First-principles data

Compound  Symmetry  System  Functional  Remark  Result  lab value
ClTl  Cmcm  -  r²SCAN+rVV10  -  change of the mean refractive index with pressure 52.56 10⁻³ per GPa; largest stress-optic coefficient 43.64 per TPa; largest acousto-optic figure of merit for longitudinal sound 190.1 10⁻¹⁵ s³/kg; largest Brillouin figure n⁷p²/ρv 1901.7 10⁻⁹ m² s/kg  -
Al₂Br₃Cl₃  P31m  -  HSE06  -  computed band gap 5.14 eV  -
CsCl-type AlCo  -  -1.5% (001) biaxial strain, out-of-plane dimension fixed  WC  -  density of states within about 0.2 eV of the Fermi level 0.383 states/eV per atom; mean Fermi velocity 3.028 10⁵ m/s  -
wurtzite ZnTe  P63mc  at 6 GPa  PBEsol  -  lowest optical phonon at the zone centre (negative if imaginary) 26.19 cm⁻¹; lattice thermal conductivity along the c axis at 300 K 13.07 W/(m K)  ZnTe (cubic, F-43m) at ambient pressure: thermal conductivity 0.18 W/(cm K) (300 K)
AsCl₇  R3m  -  PBE+D3  -  density 1.47 g/cm³  -
Ca₂MnO₈Ti₂  C2/m  Fᵢ (q = 0), 26-atom supercell, elemental reference states  r²SCAN  doubtful: it includes the strain energy of another functional's geometry  formation energy -0.17 eV  -
β-cristobalite SiO2  I-42d  +0.75% biaxial strain in the (001) plane  r²SCAN  -  volume 15.2 Å³ per atom  unstrained SiO2 (P3221): volume 12.56 Å³/atom (diffraction)
B2 AlRh  -  in the RhGa lattice  PET-OMAD-S (machine-learned potential)  without LO-TO splitting  highest zone-center phonon 270 cm⁻¹  -
AgP2VSe6  C2  sheet, 1 layer  PBE+D3(BJ)  -  cleavage energy 0.37 J/m²  -
CaReH8  I-4  -  the learned potential PET-MAD, at its own relaxed structure and not DFT's  -  volume in a learned potential, at its own relaxed structure 9.59 Å³ per atom; formation energy in a learned potential, at its own relaxed structures -0.119 eV per atom; energy above rivals in a learned potential, at its own relaxed structures 160 meV per atom  -
Mg2HgSeTe2  I-4m2  -  PBEsol  doubtful  mean electronic relative permittivity 7.910; mean lattice thermal conductivity at 300 K 1.721 W/(m K); lattice thermal conductivity across the c axis at 300 K 2.128 W/(m K); mean lattice thermal conductivity at 300 K with a single isotope of each element 1.741 W/(m K); long-wavelength refractive index (mean over directions) 2.812  -
Bi₂BrI  C2/m  temperature: 600, bands: hse06, doping: 20  Boltzmann transport at a constant relaxation time (r²SCAN's bands fitted to HSE06's, with spin-orbit coupling)  -  Seebeck coefficient with 10²⁰ holes per cm³ at 600 K from the bands alone 121 μV/K; conductivity mass with 10²⁰ holes per cm³ at 600 K 0.36 mₑ; complexity factor with 10²⁰ holes per cm³ at 600 K 2.0; peak power factor with holes at 600 K for 10 fs 12.1 μW/(cm K²); peak power factor with holes at 600 K for 10 fs along the best axis 36.6 μW/(cm K²); ratio of the best axis's peak power factor with holes at 600 K to the worst axis's at that doping 264.2  -
Hf₂N₄NbZr  P2/m  -  SevenNet-0 (machine-learned potential)  -  shear modulus (Hill average) 87.40 GPa; Young's modulus (Hill average) 237.7 GPa; Poisson's ratio (Hill average) 0.360; longitudinal speed of sound in a polycrystal 6.146 km/s; transverse speed of sound in a polycrystal 2.876 km/s; elastic Debye temperature 424.2 K  -
Hg₂S₄SeZn₃  R3m  (112̄0) slab, 5.9 Å thick film  HSE06  -  surface electron affinity 3.85 eV  -
Ag₃Pt  Pmmm  -  PBEsol  -  density of states within about 0.2 eV of the Fermi level 0.346 states/eV per atom; mean Fermi velocity 7.780 10⁵ m/s; shear modulus (Hill average) 44.47 GPa; Young's modulus (Hill average) 121.6 GPa; Drude plasma energy (mean over directions) 6.435 eV; resistivity times mean free path, ρλ (mean over directions) 10.85 10⁻¹⁶ Ω m²  -
Mg2PCl  R-3m  -  HSE06  -  computed least direct gap 2.01 eV  -
kotulskite (PdTe)  P63/mmc  -  PBEsol  -  lowest optical phonon at the zone centre (negative if imaginary) 77.98 cm⁻¹; resistivity from phonons at 300 K (in the basal plane) 25.25 μΩ cm; resistivity from phonons at 300 K (along c) 16.84 μΩ cm; electron-phonon coupling constant λ 0.640; electrons' mean free path at 300 K 5.598 nm  resistivity 61.7 μΩ cm (NiAs-type hexagonal, single crystal, 300 K, four-probe resistivity), electron–phonon coupling constant 0.7 (polycrystal, by McMillan's formula, McMillan formula from Tc and a Debye temperature of 200 K)
Al3Ag  P4/mmm  -  PET-OMAD-S (machine-learned potential)  -  elastic constant C44 30.23 GPa; Poisson's ratio (Hill average) 0.329; longitudinal speed of sound in a polycrystal 5.304 km/s; transverse speed of sound in a polycrystal 2.678 km/s; elastic Debye temperature 353.7 K  -
Ca₂MgN₂  I4/mmm  -  r²SCAN  -  magnetic moment 0.00 μB per atom  -
B₃N₂P  I4̄m2  -  r²SCAN  -  formation energy -0.59 eV per atom  -
FeHgS₄Zn₂  P4̄m2  -  r²SCAN  -  volume 21.0 Å³ per atom  -
Co₃Fe₂Ni₃  P4̄m2  -2.4% (001) biaxial strain, out-of-plane dimension fixed  PBEsol  -  density of states within about 0.2 eV of the Fermi level 0.743 states/eV per atom; spin polarisation near the Fermi level -53.53 %; largest spin moment on one atom 2.637 μB; energy relative to the unstrained cell 22.02 meV/atom; mean in-plane stress, positive in tension -13.66 GPa  -
FeRh₂Zn  Fm3̄m  transition: Curie  r²SCAN linear response  -  mean-field Curie temperature by linear response 1148 K; Curie-Weiss temperature by linear response 1148 K; magnon bandwidth by linear response 157 meV  -
HoZn  Pm3̄m  -  PBEsol  -  resistivity at 300 K of a square wire 8 nm wide 85.4 μΩ cm  -